[G0W0 with spin-orbit coupling] InOBr [Pmmn, orthorhombic]: computed bandgap energy = 4.1 eV
[a fit to the RPA's screening (on r²SCAN's bands)] TlInCl2 [Fm-3m]: screening wavenumber = 1.21 Å⁻¹
[PBEsol] ordered Ge0.125Si0.875 [R3m, rhombohedral]: computed bandgap energy = 0.4 eV
[r2SCAN] LiMnO4 [Cmcm, orthorhombic]: Fröhlich polaron mass for electrons = 2.953 m_e, Fröhlich polaron coupling constant α_e of conduction-band electrons = 2.99, E_b of the large electron polaron = 176.7 meV, mean longitudinal optical phonon energy ħω_LO = 57 meV, ε_∞ (polaron model input) = 3.59, static dielectric constant used in the polaron calculation = 7.8
[r2SCAN] Be3WN4 [Pmn21, orthorhombic]: calculated density = 6.23 g/cm^3, cohesive energy = 5.79 eV atom⁻¹
[PET-OMat-S (machine-learned potential)] ordered Sc0.5In0.5N [R-3m, rhombohedral]: mean atomic volume = 12 Å^3/atom
[r²SCAN+rVV10] BaSr2Te4 [Immm]: magnetic moment per atom = 0.0 μB/atom
[HSE06] tetragonal ZrOS [P4/nmm, tetragonal]: computed smallest direct gap = 1.66 eV
[PBE] TiMoN2 [P-6m2, hexagonal]: mean atomic volume = 10 Å^3/atom
[r2SCAN] Ba2CoTaO6 [I4/mmm]: heat of formation = -2.8 eV atom⁻¹
[phonons alone in r²SCAN, at 300 K] Hf2Si [I4/mcm, tetragonal]: electron λ_mfp (300 K, r2SCAN) = 10.4 nm
[r2SCAN] LuPt2Al2 [P4/nmm]: heat of formation = -1.2 eV atom⁻¹
[LDA] InGaNAs [P3m1, trigonal], (11-20) face, film 3.5 angstroms in thickness: average nearest-neighbor distance ⟨d_NN⟩ = 2.052 angstrom, film thickness measured between the outermost atomic centers = 2.985 angstrom, closest atom–atom distance = 1.837 angstrom
[r2SCAN] SrAg2Si2 [I4/mmm, tetragonal], Ag_{Si}× defect, 25-atom simulation cell: D(E) averaged from about 0.4 eV below to about 0.4 eV above E_F = 0.311 states/eV per atom
[r²SCAN, quasi-harmonic to first order] SrS2 [C2/c]: r²SCAN orientation-averaged coefficient of linear thermal expansion at 300 K = 16.1 ppm/K, linear thermal expansivity α averaged from 300 K to 1000 K using the r2SCAN meta-GGA = 16.8 ppm/K, thermodynamic Gruneisen parameter γ_th at T = 300 K from the r2SCAN meta-GGA = 1.39
[PET-OMAD-S (machine-learned potential)] PtCu2Al [Fm-3m, cubic]: lowest zone-center optical phonon frequency (negative if imaginary) = 165.4 cm^-1
[HSE06] ordered Cs0.2Li0.8Cl [Amm2, orthorhombic]: computed smallest direct gap = 6.77 eV
[PBE] Be [P63/mmc, hexagonal]: mean atomic volume = 8 Å^3/atom; vs measured: volume 8.11 Å³/atom (diffraction)
[PBEsol] ordered Nb0.5Ta0.5W [P4/mmm, tetragonal]: elastic constant C13 = 186.2 GPa, elastic constant C33 = 402.2 GPa, elastic constant C44 = 72.12 GPa, Drude ħω_p (rms average over x, y and z) = 8.191 eV, free-carrier plasma energy in the ab plane = 8.159 eV, Drude plasma energy ħω_p along the c axis = 8.254 eV
[PBEsol] α-LiAlO2 [R-3m], at 4.5 GPa: computed lowest direct bandgap = 6.775 eV
[PBEsol] Li2PtF6 [P42/mnm], +2% biaxial strain in the (001) plane: static ε_r = 6
[PBEsol] LaNi2Th2N5 [Immm, orthorhombic], Vac_{N}× defect, in the nitrogen-rich limit: defect formation energy = 0.6 eV
[r²SCAN+rVV10] LiInGeTe4 [I-4]: computed smallest direct gap = 1.59 eV
[DD-r²SCANH with spin-orbit coupling] KCuF4 [I4/mcm, tetragonal]: offset of the lowest direct gap above the band gap computed with DD-r²SCANH = 0.03 eV